Calculated properties

Q: What does r²SCAN give for Sc₂RhZn [P4/mmm]?
A: The V/N is 17.5 Å³ per atom.

Q: What does r²SCAN give for Cs2UO2Cl4 [C2/m] (+3% biaxial strain in the (010) plane)?
A: The V/N is 30.8 Å³ per atom.
In the lab, unstrained Cs2UO2Cl4 (C2/m) shows a volume of 28.58 Å³/atom (100 K, diffraction).

Q: What does PBEsol give for Ba₆SrCa₂Zn₃ [Cmm2] (+3% (001) biaxial strain)?
A: The V/N is 41.8 Å³ per atom.

Q: What does r²SCAN give for Ti₂GeWN₆ [P2₁/m]?
A: The V/N is 12.3 Å³ per atom.